Ni-Pd-Pt compound Ni3PdPt12 (P4/mmm, tetragonal) / r²SCAN / volume 14.5 Å³/atom
Sr-Sc-In compound SrScIn (P6_3/mmc, hexagonal) / r²SCAN / volume 30.0 Å³/atom
strontium rhodium platinum silicide Sr2RhPtSi2 (P-4m2, tetragonal) / SevenNet-l3i5 (machine-learned potential) (remark: doubtful: it relaxed to a cell whose proportions differ from the given one's by over 8%) / volume 25.3 Å³/atom
magnesium cadmium oxide Mg3CdO4 (Cmmm, orthorhombic) / PBEsol / volume 10.4 Å³/atom
4H-ZnS / HSE06 / volume 20.0 Å³/atom [experimental value: volume 19.81 Å³/atom (4-layer polytype, diffraction)]
Y-Ni-Zn-Ga compound Y4Ni2ZnGa (R-3m, rhombohedral) / HSEsol / volume 20.4 Å³/atom
Cu2CdSiS4 (Pmn21) / PBEsol / volume 18.7 Å³/atom [experimental value: volume 19.24 Å³/atom (diffraction)]
barium cobalt chloride Ba2CoCl6 (P2_1/c, monoclinic) / r2SCAN+U+rVV10 / volume 25.9 Å³/atom [experimental value: volume 26.37 Å³/atom (diffraction)]
CsCl-type PbTe / r2SCAN+SOC / volume 31.5 Å³/atom [experimental value: PbTe (Fm-3m): volume 33.90 Å³/atom (diffraction)]
Ru-Rh-Zn compound RuRh2Zn (Cmmm, orthorhombic) / PBEsol / volume 13.4 Å³/atom
C10H10F6BrN2P (C2/m, monoclinic) / r2SCAN+D3(BJ) / volume 11.5 Å³/atom
KRb2Ag3O6 (P2/m) / PBEsol / volume 16.6 Å³/atom
silver zinc palladium oxide Ag4ZnPd3O8 (C2/m, monoclinic) / r²SCAN / volume 13.1 Å³/atom
Zn4Sn3GeN8 (P1, triclinic) / r²SCAN / volume 12.9 Å³/atom
TiSiAs (P4/nmm) / r²SCAN / volume 15.7 Å³/atom
Co-Pt compound CoPt8 (I4/mmm, tetragonal) / r²SCAN / volume 14.9 Å³/atom
potassium germanide KGe (P-43n, cubic) / r²SCAN / volume 32.5 Å³/atom [experimental value: volume 32.65 Å³/atom (296 K, diffraction)]
Zn4InGaMg2 (P-1) / HSE06 / volume 18.5 Å³/atom
vanadium oxide V2O (P-3m1, trigonal) / N12 / volume 10.2 Å³/atom
potassium manganese bromide K2MnBr5 (Cmcm, orthorhombic) / r2SCAN+rVV10 / volume 32.0 Å³/atom
Rb2NaNbTe4 (I-42m) / r2SCAN+rVV10 / volume 37.5 Å³/atom
Sr-Mg-Zn compound Sr2Mg2Zn3 (C2/m, monoclinic) / r²SCAN / volume 25.3 Å³/atom
yttrium silver telluride YAgTe2 (P-42_1m, tetragonal) / HSEsol / volume 28.7 Å³/atom
NaMn(SeO4)2 (C2/m, monoclinic) / r²SCAN / volume 13.1 Å³/atom
iron protactinium vanadium oxide FePaV2O8 (Cm, monoclinic) / r2SCAN+U / volume 13.8 Å³/atom
Cd-Ta-Ni compound CdTaNi2 (P4/mmm, tetragonal) / mBEEF / volume 14.7 Å³/atom
Ti-Ta-V-Ir compound TiTaVIr (F-43m, cubic) / r²SCAN / volume 15.3 Å³/atom
Fr3ZnF6 (Fm-3m) / r²SCAN / volume 21.6 Å³/atom
Ca2SnSe2S (Imm2, orthorhombic), biaxially strained by +1.5% in the (001) plane / rSCAN / volume 26.3 Å³/atom
L12 Ni3Sn (Pm-3m), +1.5% biaxial strain in the (001) plane / OFR2 / volume 12.6 Å³/atom [experimental value: unstrained Ni3Sn (Pm-3m): volume 13.03 Å³/atom (diffraction)]
Sc6Zr2WC8 (C2/m) / r²SCAN / volume 13.3 Å³/atom
Sr2Ru4Ge2AsP (Amm2), -2% biaxial strain in the (100) plane / r²SCAN / volume 18.3 Å³/atom